When Y<sub>3</sub>Te<sub>2</sub>Se (space group I4/mmm, #139) is calculated with r²SCAN+rVV10, the visible light transmittance of a 10 nm film is 69 %, the spectral width of the indefinite-permittivity range is 0.30 eV and the mean ε2 over 800–2500 nm (interband only, no Drude term) is 15.
When conduction electrons in P (elemental phosphorus) (space group P-3m1, #164) is calculated with r²SCAN + SOC (remark: The undoped crystal's own electrons and holes change the coefficient by 10 μV/K or more up to 10¹⁹ per cm³ at 600 K and up to 10²⁰ at 900 K, and the second set's often at heavier doping and lower temperature too. Those values hang on the gap, and on giving electrons and holes the same relaxation time. r2SCAN usually makes a gap too narrow. HSE06 gives these bands a gap of 0.81 eV), the Seebeck coefficient S at T = 300 K and doping concentration 1e+18 cm⁻³ is -513 μV/K, the Seebeck coefficient S at T = 300 K and doping concentration 1e+19 cm⁻³ is -320 μV/K, the Seebeck coefficient S at T = 300 K and doping concentration 1e+20 cm⁻³ is -144 μV/K and the Seebeck coefficient S at T = 300 K and doping concentration 1e+21 cm⁻³ is -54 μV/K.
We ran r²SCAN+D4 on LiCdBi (331) (space group F-43m, #216) and found that its surface energy γ is 0.44 J/m^2.
We ran r²SCAN+rVV10 on Zr4C3O (space group Cmmm) (on the lattice of Ti4C3O) and found that its electronic density of states near the Fermi level (within about 0.2 eV) is 0.193 states/eV per atom.
We ran PBE0 on ThOS (thorium oxide sulfide) (space group P4/nmm, #129) (on the r2SCAN structure) and found that its calculated energy band gap is 2.74 eV. Experimentally, it has a band gap of 2.22 eV (single crystal, single-crystal optical absorption).
When GaSi2Sb (space group I-42d) is calculated with r²SCAN+rVV10, the K<sub>0</sub> is 69 GPa.
We ran r²SCAN+rVV10 on amorphous Ga19Se81 (remark: a learned potential made the glass) and found that its density is 4.430 g/cc, its tensile modulus is 18.0 GPa, its average coordination number is 2.55, its average bond length d<sub>avg</sub> is 2.401 Å and its ΔE<sub>form</sub> is -0.220 eV/atom.
We ran r2SCAN on CsLiPbSe<sub>2</sub> (010) (space group C2/m, #12) (9.0 Å film) and found that its surface ionization energy is 3.72 eV.
We ran r2SCAN on a dilute Co dopant in ScRh<sub>3</sub>Si<sub>7</sub> (space group R-3c, #167) (remark: it replaces Rh) and found that its heat of solution ΔH<sub>sol</sub> at the solubility limit is 0.40 eV and its volume change is -6.5 Å³ per solute atom.
We ran AM05 on MnP-type NiSi (space group Pnma) and found that its ΔH<sub>f</sub> is -0.61 eV/atom. In the lab, it shows a formation enthalpy of -20.5 kcal/mol (298 K).
When Se (elemental selenium) (space group Cc, #9) is calculated with r²SCAN + SOC, the r²SCAN energy gap with spin-orbit interaction is 0.83 eV. In the lab, Se (gray, helical chains, P3121) shows a band gap of 1.84 eV.
When CaYNi<sub>2</sub>Ge<sub>4</sub> (space group Amm2, #38) is calculated with r2SCAN, the C11 is 169 GPa, the C12 is 46.4 GPa, the C13 is 91.3 GPa, the C22 is 142 GPa, the C23 is 65.6 GPa and the C33 is 164 GPa.
When TlCuO (space group P2<sub>1</sub>/m, #11) is calculated with r2SCAN (remark: doubtful), the ΔH<sub>f</sub> is -0.52 eV/atom.
When Hf4AlAs (space group I422) is calculated with r2SCAN, the PDOS(E<sub>F</sub>) of hafnium 5d orbitals per eV per atom of Hf is 0.42, the PDOS(E<sub>F</sub>) of aluminum 3p orbitals per eV per atom of Al is 0.13, the PDOS(E<sub>F</sub>) of arsenic 4s orbitals per eV per atom of As is 0.007 and the PDOS(E<sub>F</sub>) of arsenic 4p orbitals per eV per atom of As is 0.038.
When HfPd<sub>2</sub>Pt (space group Cmcm, #63) is calculated with r2SCAN, the real part of the dielectric function at 633 nm is 16 and the ε″(633 nm) is 24.
We ran HSE06 on γ-MnO(OH) (space group P21/c) and found that its calculated minimum vertical gap between the valence and conduction bands is 3.25 eV.
We ran r2SCAN on Zr<sub>2</sub>Co<sub>5</sub>GaB<sub>2</sub> (space group P4/mbm, #127) and found that its average Bader charge of Zr is 1.61 e, its average Bader charge of Co is -0.39 e, its average Bader charge of Ga is 0.02 e and its average Bader charge of B is -0.64 e.
We ran rev-vdW-DF2 on Pt2Si3 (space group P63/mmc) and found that its average volume per atom is 16.2 Å³ per atom.
When NaLi2InBr6 (space group R3) is calculated with r²SCAN+rVV10 shifted to the HSE06 gap, the lowest photon energy with direct absorption coefficient α<sub>dir</sub> ≥ 1 μm⁻¹ is 3.89 eV, the calculated absorption edge offset above E<sub>g</sub> is 0.03 eV, the lowest photon energy with direct absorption coefficient α<sub>dir</sub> ≥ 10 μm⁻¹ is 4.19 eV, the optical absorption coefficient for vertical transitions at a wavelength of 589 nm is 0.00 per μm and the ideal solar conversion efficiency of a 0.5 micron thick PV cell without phonon-assisted absorption is 0.1 %.
We ran r2SCAN on BaGaON (space group Pca2<sub>1</sub>, #29) and found that its nearest-neighbour bond length d(Ga–N) is 1.91 Å, its nearest-neighbour bond length d(Ga–O) is 1.95 Å and its nearest-neighbour bond length d(Ba–O) is 2.65 Å.
When TiP<sub>2</sub>O<sub>6</sub>F<sub>2</sub> (space group P-3m1, #164) is calculated with r²SCAN+rVV10, the distance to the convex hull is 0.0 meV per atom, the cohesive energy per atom is 5.63 eV/atom and the density is 2.95 g/cc.
When HfTi<sub>2</sub>VN<sub>4</sub> (space group P4mm, #99) is calculated with r2SCAN, the electronic density of states near the Fermi level (within about 0.4 eV) is 0.532 states/eV per atom.
When Na<sub>4</sub>Ce<sub>3</sub>PaTe<sub>8</sub> (space group R-3m, #166) is calculated with r²SCAN+rVV10, the ΔH<sub>f</sub> is -1.43 eV/atom.
We ran r2SCAN on CrFeRh<sub>14</sub> (space group P4/mmm, #123) and found that its D(E<sub>F</sub>) is 1.12 per eV per atom.
When crystalline Mo3Ta on amorphous Al2O3 is calculated with r2SCAN (remark: a learned potential made the glass), the metal work function after separation from the dielectric is 4.522 eV and the rigid work of separation is 2.717 J/m^2.
When K3CeF8 (space group Pm-3m) is calculated with r2SCAN, the real part of the dielectric function at 633 nm is 2.6 and the ε″(633 nm) is 0.18.
We ran r²SCAN+rVV10 on the (106) surface of tellurite (tellurium(IV) oxide) (top layer O (out of TeO), then TeO (out of TeO<sub>2</sub>), O, O (out of TeO<sub>2</sub>), Te (out of TeO) and TeO) and found that its displacement of surface oxygen atoms away from the middle of the slab is -0.03 Å.
When NbNS (space group P2<sub>1</sub>/c, #14) is calculated with LDA, the electronic density of states near the Fermi level (within about 0.4 eV) is 0.346 states/eV per atom.
When CaZn<sub>2</sub> (space group Imma, #74) is calculated with r2SCAN (remark: without LO-TO splitting), the highest Γ-point phonon frequency is 199 cm-1.
When A15 Nb3Sn (space group Pm-3n) (+2% biaxial strain in the (001) plane) is calculated with r2SCAN (remark: doubtful), the strain energy per atom is 5.198 meV per atom.
We ran r2SCAN on Nb<sub>2</sub>FeIn (space group P4/mmm, #123) and found that its reflectance at 450 nm is 54 %, its reflectance at 550 nm is 55 %, its reflectance at 633 nm is 57 % and its reflectance at 650 nm is 58 %.
When C<sub>10</sub>H<sub>8</sub>N<sub>2</sub>OS<sub>2</sub> (space group P-1, #2) is calculated with HSE06, the calculated energy band gap is 3.38 eV.